Calculated properties

crystal  space group  system  lab value  functional  volume [Å³/atom]
tetragonal Fe2MnGa  #139  -  -  DFT-r2SCAN  13.1
monoclinic Y2CuGa2  #12  -  -  DFT-r2SCAN  20.9
hexagonal W4MoN5  #187  -0.5% biaxial strain in the (11-20) plane  -  DFT-r2SCAN  10.2
tetragonal SiS2  -  -0.8% biaxial strain in the (001) plane  unstrained SiS2 (I-42d): volume = 21.34 Å³/atom (diffraction)  PBE0-1/3  22.0